{"formula": "In₂RuMoSe₆", "sg": "#2", "xc": "r²SCAN+rVV10", "volume [Å³/atom]": 24}
{"formula": "Nb₆SnSb", "sg": "#200", "xc": "r2SCAN", "Nb–Nb nearest-neighbor distance [Å]": 2.61, "dNN(Nb–Sb) [Å]": 2.95, "dNN(Nb–Sn) [Å]": 2.97}
{"formula": "hexagonal MnCoGe", "xc": "LDA", "electronic density of states near the Fermi level (within about 0.2 eV) [states/eV per atom]": 0.825, "spin polarization P close to the Fermi level [%]": -17.33, "maximum local spin moment [Bohr magnetons]": 2.153, "expt.": "ordered moment = 2.4 μB (hexagonal Ni2In-type, for Mn, NMR)"}
{"formula": "TaNbW6", "sg": "Cmmm", "xc": "PBEsol", "softest optical mode frequency at q = 0 (negative if unstable) [cm-1]": 145.2}
{"formula": "CsAuSe₂", "sg": "#127", "xc": "r²SCAN+rVV10", "dNN(Au–Se) [Å]": 2.49, "dNN(Cs–Se) [Å]": 3.68}
{"formula": "Sc5PdGa4", "sg": "P4/mmm", "case": "(110) surface, 9.4 Å film", "xc": "r²SCAN+SOC", "electronic density of states near the Fermi level (within about 0.2 eV) [states/eV per atom]": 0.751}
{"formula": "La₂MgPt₂Zn₃", "sg": "#8", "xc": "r2SCAN", "wavelength of the reflectance dip [nm]": 740, "R at the reflectance dip [%]": 51}
{"formula": "TiNbCN", "sg": "C2/m", "case": "W substituting for Ti (next to 5 C and 1 N), 1 in 12", "xc": "r2SCAN", "remark": "doubtful", "substitution energy E_sub [eV]": 2.7}
{"formula": "CaCoNpO₆", "sg": "#163", "xc": "r²SCAN+U shifted to the HSE06 gap", "ordinary index no at 589 nm (E ⊥ c)": 2.40, "index of refraction along c at a wavelength of 589 nm": 2.14}
{"formula": "GaAs", "case": "complex formed by a S substitutional on As and an As vacancy defect (S_As–Vac_As)", "xc": "HSE06", "remark": "the host may rearrange around S_As–v_As(0); S_As–v_As can rearrange into a lower defect", "total magnetic moment in charge state 0 [Bohr magnetons]": 0}
{"formula": "MnSn₂O₂Br₂", "sg": "#12", "xc": "r²SCAN+U+rVV10", "hole mass 12° off the bc-plane normal [m₀]": 1.0, "hole mass along the b-axis [m₀]": 2.0, "m* of holes at 12° from the c-axis [m₀]": 2.1}
{"formula": "LiCaPuO₅", "sg": "#15", "xc": "r2SCAN", "energy above the ground-state hull [meV per atom]": 23, "atomization energy per atom [eV/atom]": 5.29, "ρ [g/cm^3]": 5.59, "heat of formation with spin-orbit effects included [eV/atom]": -2.726}